DFT results

| formula | space group | case | method | atomic volume [Å³ per atom] | measured |
|---|---|---|---|---|---|
| thallium zinc gold oxide TlZn2AuO4 | #166 | - | DFT-r2SCAN | 13.8 | - |
| Nb6MnRu intermetallic | #139 | - | DFT-r2SCAN | 16.8 | - |
| Ba2LaInTe5 | Cmc21 | - | r2SCAN+rVV10 | 37.4 | - |
| Cs8I5Br3 | R-3m | - | r2SCAN+rVV10 | 52.9 | - |
| La3AgAu3 intermetallic | #44 | - | DFT-r2SCAN | 26.9 | - |
| Pt2PdSb | P4/mmm | - | DFT-r2SCAN | 16.5 | - |
| 1T-SnSe2 | P-3m1 | - | HSE06+D3 | 26.7 | volume = 25.64 Å³/atom (diffraction) |
| Cu4P3S4 | #2 | (001) biaxial strain, ε = -1.6% | DFT-r2SCAN | 17.9 | - |
| As2Bi6Ge3Sb | #12 | - | DFT-r2SCAN | 27.4 | - |
| CuHAsO4·H2O | P-1 | - | r2SCAN+U+rVV10 | 9.8 | volume = 10.14 Å³/atom (diffraction) |
| magnesium scandium hafnium oxide MgSc2HfO6 | #148 | - | SevenNet-l3i5 (machine-learned potential) | 12.3 | - |
| Ca6PtGa2 intermetallic | #189 | - | DFT-r2SCAN | 28.6 | - |
| platinum nickel fluoride PtNiF2 | #166 | - | DFT-r2SCAN | 15.1 | - |
| CGeLuTc2 | #63 | - | DFT-r2SCAN | 15.1 | - |
| C15H15NO5 | #2 | - | r2SCAN+rVV10 | 8.6 | - |
| antifluorite magnesium methanide | - | (001) biaxial strain, ε = +1.5% | DFT-HSE06 | 13.6 | - |
| ordered MgSe0.5S0.5 | #115 | -2% uniaxial deformation along [100] | PBEsol+D3(BJ) | 23.4 | - |
| NiAl2 | Fm-3m | - | DFT-HSE06 | 14.9 | - |
| Hf2ZrSb | P42/mmc | - | DFT-r2SCAN | 21.6 | - |
| ordered Mg0.5Zn0.5O | #123 | 3:3 superlattice | rigid-ion Morse (force field) | 9.3 | - |
| RuCoAl intermetallic | #63 | (001) biaxial strain, ε = -1.6% | HSE12 | 12.9 | - |
| VNi3Ir intermetallic | #8 | - | DFT-r2SCAN | 11.7 | - |
| NaLiCO3 | P63/mmc | - | DFT-PBEsol | 11.9 | NaLiCO3 (P1): volume = 10.78 Å³/atom (295 K, diffraction) |
| MnCo3 | P63/mmc | -2% biaxial strain in the (0001) plane | MEAM (force field) | 10.9 | - |
| pyrite-type SnO2 | Pa-3 | - | DFT-r2SCAN | 11.1 | SnO2 (P42/mnm): volume = 11.92 Å³/atom (diffraction) |
| AsCaNPt | #129 | - | PET-OMat-S (machine-learned potential) | 17.5 | - |
| C3CsN3O | #14 | - | DFT-r2SCAN | 17.9 | volume = 18.08 Å³/atom (296 K, diffraction) |
| CuMnO4Si | #62 | - | r2SCAN+U | 11.2 | - |
| Ho6HgSe4 | Cmcm | - | r2SCAN+rVV10 | 24.6 | - |
| CaAg5F8 | I-4 | - | DFT-r2SCAN | 13.5 | - |
| MoTe2 | P-6m2 | - | r2SCAN+rVV10 | 28.3 | MoTe2 (P63/mmc): volume = 24.96 Å³/atom (diffraction) |
| CMoSi2WY2 | #8 | -1% uniaxial deformation along [001] | DFT-PBEsol | 17.1 | - |